triclinic NaCuBr4 (sodium copper bromide) (space group No. 2) by r2SCAN+rVV10 → theoretical density 4.09 g/cc, energy above the convex hull of competing phases 75 meV atom⁻¹, atomization energy per atom 2.60 eV per atom
α-quartz SiO2, +2% biaxial strain in the (0001) plane by BKS (force field) → softest optical mode frequency at q = 0 (negative if unstable) 158.6 1/cm
Li3VS4 (space group Pmn21) by DFT (r2SCAN) → calculated smallest valence-to-conduction band separation at the same k-point 2.04 eV
tetragonal HfS2 (hafnium sulfide) (space group No. 141) by r2SCAN+rVV10 → theoretical density 5.83 g/cc, energy above the convex hull of competing phases 118 meV atom⁻¹, atomization energy per atom 5.97 eV per atom; vs measured: HfS2 (hexagonal, P-3m1): density = 6.03 g/cm³ (theoretical density)
monoclinic Bi2InS4Cl (space group No. 12) by r2SCAN+rVV10 → theoretical density 5.81 g/cc, energy above the convex hull of competing phases 17 meV atom⁻¹, atomization energy per atom 3.37 eV per atom
rhombohedral Ag3TeCl (space group No. 146) by hybrid DFT (HSE06) → calculated smallest valence-to-conduction band separation at the same k-point 1.82 eV
rhombohedral BiSbS3 (space group No. 160), isolated sheet, 1 layer by PET-OMat-S+D3(BJ) (machine-learned potential) → energy of cleavage 0.32 J m-2
cubic GaAs, -1.5% uniaxial strain along [001] by DFT (PBEsol) → cell volume per atom 22.9 A^3/atom; vs measured: unstrained GaAs (F-43m): volume = 22.59 Å³/atom (diffraction)
rhombohedral ordered Cs0.5Rb0.5Br (space group No. 166) by hybrid DFT (HSE06) → calculated smallest valence-to-conduction band separation at the same k-point 5.53 eV
LiSbSe2 (space group Pnnm) by hybrid DFT (HSE06) → calculated VBM–CBM gap 0.00 eV
orthorhombic Ti4Nb5O9 (titanium niobium oxide) (space group No. 47) by DFT (r2SCAN) → net magnetization 0.00 μ_B/atom
cubic intermetallic HfIrSn (space group No. 216) by DFT (PBEsol) → ΔEf -0.69 eV per atom
orthorhombic AgAuCl2 (silver gold chloride) (space group No. 49) by HSE06 with spin-orbit coupling → minimum direct gap minus fundamental gap from HSE06 with spin-orbit coupling 0.06 eV, HSE06 band gap reduction due to spin-orbit coupling 0.08 eV
distorted trirutile CrTa2O6 by r2SCAN+U → cell volume per atom 11.6 A^3/atom; vs measured: volume = 11.64 Å³/atom (diffraction)
monoclinic (NO2)BrF6 (space group No. 10) by hybrid DFT (HSE06) → calculated smallest valence-to-conduction band separation at the same k-point 3.85 eV
Rb2KSc(BO3)2 (space group P-3m1) by hybrid DFT (HSE06) → calculated smallest valence-to-conduction band separation at the same k-point 4.78 eV, theoretical density 3.64 g/cc, energy above the convex hull of competing phases 18 meV atom⁻¹
monoclinic CaCuZnP2 (calcium copper zinc phosphide) (space group No. 10) by r2SCAN+rVV10 → ΔEf -0.68 eV per atom
cubic Be2C (beryllium carbide) (space group No. 225) by DFT (PBEsol) → softest optical mode frequency at q = 0 (negative if unstable) 658.4 1/cm, average lattice thermal conductivity at 300 K 112.1 W/mK, mean κ_lat of the monoisotopic crystal at T = 300 K 113.6 W/mK; vs measured: thermal conductivity = 21 W/(m K) (CaF2 type)
monoclinic TcO2·2H2O (space group No. 12) by r2SCAN+rVV10 → ΔEf -1.22 eV per atom
orthorhombic HgCdSbBr (space group No. 51) by r2SCAN+D4 → cell volume per atom 34.9 A^3/atom
monoclinic C5H10N2S2 (space group No. 15) by r2SCAN+D4 → cell volume per atom 8.9 A^3/atom; vs measured: volume = 9.10 Å³/atom (120 K, diffraction)
tetragonal CdHg2S3 (cadmium mercury sulfide) (space group No. 119) by DFT (PBEsol) → calculated VBM–CBM gap 0.00 eV
tetragonal SrPbS2 (strontium lead sulfide) (space group No. 141) by DFT (r2SCAN) → calculated VBM–CBM gap 1.98 eV
triclinic Sr2CoSbO6 (space group No. 2) by DFT (PBE) → net magnetization 0.00 μ_B/atom